According to PBE+D3(BJ), zinc-blende ZnTe (+0.8% biaxial strain in the (001) plane) has a lowest optical phonon at the zone centre (negative if imaginary) of 192.1 cm⁻¹.

At the GGA-PBEsol level, In₂AlP₃ (space group I4̄m2, No. 119) shows a lowest optical phonon at the zone centre (negative if imaginary) of 63.32 cm⁻¹, a mean lattice thermal conductivity at 300 K of 30.00 W/(m K), a lattice thermal conductivity across the c axis at 300 K of 33.51 W/(m K) and a mean lattice thermal conductivity at 300 K with a single isotope of each element of 30.08 W/(m K).

According to MACE-MPA-0 (machine-learned potential), TiCuAl (space group I4mm, No. 107) has a lowest optical phonon at the zone centre (negative if imaginary) of 153.5 cm⁻¹.

At the GGA-PBEsol level, AlB2-type YB₂ (+2% uniaxial strain along [11-20]) shows a lowest optical phonon at the zone centre (negative if imaginary) of 353.2 cm⁻¹, an electron-phonon coupling constant λ of 0.384 and an electrons' mean free path at 300 K of 9.777 nm.

According to PET-OMAD-S (machine-learned potential), BeH₂ (space group P3₁21, No. 152) has a lowest optical phonon at the zone centre (negative if imaginary) of 253.3 cm⁻¹.

At the GGA-PBEsol level, L12 PdCu₃ (space group Pm3̄m, No. 221) (+1.6% biaxial strain in the (001) plane, other dimensions held) shows a lowest optical phonon at the zone centre (negative if imaginary) of 141.2 cm⁻¹, a resistivity from phonons at 300 K (in the basal plane) of 3.046 μΩ cm, a resistivity from phonons at 300 K (along c) of 2.961 μΩ cm, an electron-phonon coupling constant λ of 0.126 and an electrons' mean free path at 300 K of 30.20 nm.

At the GGA-PBE level, Sc₃InB (space group Pm3̄m, No. 221) (on the lattice of Sc3InN) shows a lowest optical phonon at the zone centre (negative if imaginary) of 139.0 cm⁻¹.

At the GGA-PBEsol level, magnesite (MgCO₃) (space group R3̄c, No. 167) shows a lowest optical phonon at the zone centre (negative if imaginary) of 213.2 cm⁻¹, a mean lattice thermal conductivity at 300 K of 15.83 W/(m K), a lattice thermal conductivity across the c axis at 300 K of 15.94 W/(m K), a lattice thermal conductivity along the c axis at 300 K of 15.61 W/(m K) and a mean lattice thermal conductivity at 300 K with a single isotope of each element of 16.17 W/(m K). When it is measured, the thermal conductivity is 7.32 W/(m K) (polycrystal, 99% dense, 308 K, steady state) and the thermal conductivity is 5.83 W/(m K) (magnesite, polycrystal, 298 K).

At the SevenNet-l3i5 (machine-learned potential) level, β-NaN₃ shows a lowest optical phonon at the zone centre (negative if imaginary) of 139.8 cm⁻¹.

According to MACE-MPA-0 (machine-learned potential), AlB2-type NbB₂ has a lowest optical phonon at the zone centre (negative if imaginary) of 354.4 cm⁻¹.

According to GGA-PBEsol, wurtzite ZnO (+2.25% uniaxial strain along [0001]) has a lowest optical phonon at the zone centre (negative if imaginary) of 87.53 cm⁻¹.

At the PET-MAD-S 1.6 (machine-learned potential) level, Hf₂ZrNbSi₄ (space group Pmm2, No. 25) shows a lowest optical phonon at the zone centre (negative if imaginary) of -48.55 cm⁻¹.

At the MACE-MPA-0 (machine-learned potential) level, YTaO₄ (space group C2/m, No. 12) shows a lowest optical phonon at the zone centre (negative if imaginary) of 33.21 cm⁻¹.

At the GGA-PBEsol level, C15 ScAl₂ (space group Fd3̄m, No. 227) (+3% biaxial strain in the (001) plane) shows a lowest optical phonon at the zone centre (negative if imaginary) of 141.7 cm⁻¹.

According to GFN1-xTB (tight binding), Ga5SbAs6 (space group P3m1) has a lowest optical phonon at the zone centre (negative if imaginary) of -28.73 cm⁻¹.

At the DFT-LDA level, NiAs-type PtSn shows a lowest optical phonon at the zone centre (negative if imaginary) of 78.87 cm⁻¹.

According to r²SCAN, CaCuO₂ (space group P4/mmm, No. 123) has a lowest optical phonon at the zone centre (negative if imaginary) of 143.5 cm⁻¹.

At the GGA-PBEsol level, LiAsO₃ (space group R3̄c, No. 167) shows a lowest optical phonon at the zone centre (negative if imaginary) of -28.13 cm⁻¹, a mean electronic relative permittivity of 3.886, a long-wavelength refractive index (mean over directions) of 1.971 and a birefringence (extraordinary less ordinary index) of -0.144.

At the GGA-PBEsol level, LiGaSb (space group P63/mmc) shows a lowest optical phonon at the zone centre (negative if imaginary) of 42.61 cm⁻¹.

According to PET-OMat-S (machine-learned potential), ZrHfCN (space group P4/mmm, No. 123) has a lowest optical phonon at the zone centre (negative if imaginary) of 182.1 cm⁻¹.

At the GGA-PBEsol level, wurtzite ZnSe (space group P63mc) shows a lowest optical phonon at the zone centre (negative if imaginary) of 53.29 cm⁻¹, a mean lattice thermal conductivity at 300 K of 16.23 W/(m K), a lattice thermal conductivity across the c axis at 300 K of 15.91 W/(m K), a lattice thermal conductivity along the c axis at 300 K of 16.86 W/(m K) and a mean lattice thermal conductivity at 300 K with a single isotope of each element of 16.95 W/(m K). When ZnSe (F-43m) is measured, the thermal conductivity is 0.19 W/(cm K), or 19 W/(m K) (298 K) and the thermal conductivity is 0.19 W/(cm K) (300 K, lattice part). When ZnSe (sphalerite, F-43m) is measured, the thermal conductivity is 19 W/(m K).

At the EAM (force field) level, fluorite-type PtAl₂ (space group Fm3̄m, No. 225) (at 3 GPa) shows a lowest optical phonon at the zone centre (negative if imaginary) of 225.8 cm⁻¹.

At the Stillinger-Weber (force field) level, ordered Zn₀.₅Hg₀.₅S (space group P4̄m2, No. 115) (+0.75% uniaxial strain along [100]) shows a lowest optical phonon at the zone centre (negative if imaginary) of 92.85 cm⁻¹.

At the GGA-PBEsol level, Mg₃S₂Se (space group I4̄m2, No. 119) shows a lowest optical phonon at the zone centre (negative if imaginary) of 79.85 cm⁻¹.

According to MACE-MPA-0 (machine-learned potential), W4AlC3 (space group P63/mmc) has a lowest optical phonon at the zone centre (negative if imaginary) of 34.55 cm⁻¹.

According to GFN1-xTB (tight binding), β-Sn (+4.5% biaxial strain in the (001) plane, other dimensions held) has a lowest optical phonon at the zone centre (negative if imaginary) of -48.94 cm⁻¹.

At the GGA-PBEsol level, LaCuS₂ (space group R3̄m, No. 166) shows a lowest optical phonon at the zone centre (negative if imaginary) of 68.76 cm⁻¹.

According to GGA-PBEsol, hcp Y (space group P63/mmc) (+1.5% biaxial strain in the (0001) plane) has a lowest optical phonon at the zone centre (negative if imaginary) of 93.26 cm⁻¹, a resistivity from phonons at 300 K (along c) of 27.57 μΩ cm, an electron-phonon coupling constant λ of 0.592 and an electrons' mean free path at 300 K of 2.491 nm. As measured, unstrained Y (α, P63/mmc) has a resistivity of 35.5 μΩ cm (single crystal, along c, 298 K) and an electron–phonon coupling constant of 0.3.

At the r²SCAN level, ordered Hf₀.₅Zr₀.₅N (space group P6̄m2, No. 187) shows a lowest optical phonon at the zone centre (negative if imaginary) of 153.5 cm⁻¹, a resistivity from phonons at 300 K (in the basal plane) of 37.63 μΩ cm, a resistivity from phonons at 300 K (along c) of 10.22 μΩ cm, an electron-phonon coupling constant λ of 0.421 and an electrons' mean free path at 300 K of 7.789 nm.

At the PET-OMat-S (machine-learned potential) level, Ca₂SnPCl₃ (space group P4/mmm, No. 123) shows a lowest optical phonon at the zone centre (negative if imaginary) of -37.33 cm⁻¹.

According to MACE-MPA-0 (machine-learned potential), ZrGeC₂ (space group R3m, No. 160) has a lowest optical phonon at the zone centre (negative if imaginary) of 15.96 cm⁻¹.

At the GGA-PBEsol level, ordered Ga₀.₅Al₀.₅N (space group P4/mmm, No. 123) (at 10 GPa) shows a lowest optical phonon at the zone centre (negative if imaginary) of 235.8 cm⁻¹, a mean lattice thermal conductivity at 300 K of 39.34 W/(m K), a lattice thermal conductivity across the c axis at 300 K of 41.63 W/(m K), a lattice thermal conductivity along the c axis at 300 K of 34.76 W/(m K) and a mean lattice thermal conductivity at 300 K with a single isotope of each element of 39.69 W/(m K).